First-principles data

KMnCl3·2H2O in P-1 | r2SCAN+U | minimum O–H interatomic distance 0.98 angstrom | minimum H–Cl interatomic distance 2.17 angstrom | minimum Mn–O interatomic distance 2.19 angstrom | minimum K–O interatomic distance 3.04 angstrom
orthorhombic In2Ga2N3As in Pmm2, (010) in-plane biaxial strain of +3.6%, no out-of-plane cell relaxation | GFN1-xTB (tight binding) | lowest ω_opt(Γ) (< 0 if imaginary) 34.38 cm^-1
CoPt (101) (P4/mmm)/SiC2N4 (111) (Pn-3m) Schottky contact | r2SCAN+rVV10 with HSE06 band edges (remark: this method failed a lab check: a barrier's change between two metals on one substrate) | Schottky barrier Φ_n 2.91 eV | Schottky barrier Φ_p 2.66 eV
orthorhombic ScZn3 in Cmcm | DFT (r2SCAN) | width of the energy range where the principal components of Re ε differ in sign 0.00 eV | average interband dielectric loss factor ε″ over the 800–2500 nm band 36
tetragonal MgHgSi2P4 in I-4 | hybrid DFT (HSE06) | theoretical VBM–CBM gap 2.2 eV
trigonal Li7Pb2 in P-3m1 | DFT (r2SCAN) | volume per atom 18 A^3/atom; vs expt.: volume 18.66 Å³/atom (diffraction)
scheelite-type strontium chromate | DFT (r2SCAN) | highest LO frequency of the IR-active modes 993 cm^-1
tetragonal Sr2Au2Bi in P4/mbm | r2SCAN+rVV10 | density of states at the Fermi level with spin-orbit coupling 0.38 per eV per atom
triclinic C3H9Li2NO7S in P-1 | r2SCAN+rVV10 | elastic modulus c11 55.6 GPa | elastic modulus c12 16.5 GPa | elastic modulus c13 25.4 GPa | elastic modulus c22 43.5 GPa | elastic modulus c23 17.8 GPa | elastic modulus c33 41.1 GPa
Na2PbNiCl6 in R3 | hybrid DFT (HSE06) | theoretical min. direct gap 3.78 eV | theoretical band gap in the presence of spin-orbit coupling 3.68 eV
orthorhombic CaV2O4 in Fddd | r2SCAN+U | magnetic moment 0.0 μ_B/atom
tetragonal NiIr8 in I4/mmm | PBEsol with spin–orbit coupling | superconducting T_c for a Coulomb pseudopotential of 0.10 1.4 K | superconducting T_c for a Coulomb pseudopotential of 0.16 0.28 K